r²SCAN predicts that TiMnCo2Rh2Al2 (No. 115) has a μ_0M_s of 0.56 T and a Fermi-level spin polarization of 88 %. r²SCAN gives Co2Ni3Pt (R-3m) a μ_0M_s of 1.10 T and a Fermi-level spin polarization of -69 %. r²SCAN predicts that Co6Ge2C (P4/mmm) has a μ_0M_s of 0.54 T and a Fermi-level spin polarization of -17 %. r2SCAN+rVV10 gives Rb3K2US6 (No. 12) a μ_0M_s of 0.032 T and a Fermi-level spin polarization of -99 %. r2SCAN+U+rVV10 predicts that CrSb2F12 (No. 2) has a μ_0M_s of 0.24 T. r²SCAN gives Ca3Y2Sb3O14 (C2/m) a μ_0M_s of 0.041 T and a Fermi-level spin polarization of -96 %. r²SCAN gives Cu2MnS3 (Cmc21) a μ_0M_s of 0.32 T and a Fermi-level spin polarization of 90 %. r²SCAN predicts that Y2TiAlN (P4/mmm) has a μ_0M_s of 0.21 T and a Fermi-level spin polarization of -1 %. When Rh2FeSn (I4/mmm) is measured, the saturation moment per atom is 0.925 μB. r²SCAN predicts that Rh2FeSn (No. 139) has a μ_0M_s of 0.80 T and a Fermi-level spin polarization of -8 %. r²SCAN predicts that YGe (Cmcm) has a μ_0M_s of 0.023 T and a Fermi-level spin polarization of -18 %. r2SCAN+rVV10 predicts that TlHg2PuBr8 (No. 2) has a μ_0M_s of 0.14 T. r²SCAN predicts that Ca3Ni7Cu2 (No. 166) has a μ_0M_s of 0.098 T and a Fermi-level spin polarization of -35 %. r2SCAN+rVV10 gives NiPtF2 (No. 166) a μ_0M_s of 0.51 T and a Fermi-level spin polarization of -61 %. r2SCAN+rVV10 gives Ba3GaAs (No. 12) a μ_0M_s of 0.001 T and a Fermi-level spin polarization of -64 %. r2SCAN+U gives RbFeTc2O8 (No. 164) a μ_0M_s of 0.17 T and a Fermi-level spin polarization of -100 %. r²SCAN predicts that UNpN4 (No. 166) has a μ_0M_s of 0.16 T and a Fermi-level spin polarization of 100 %.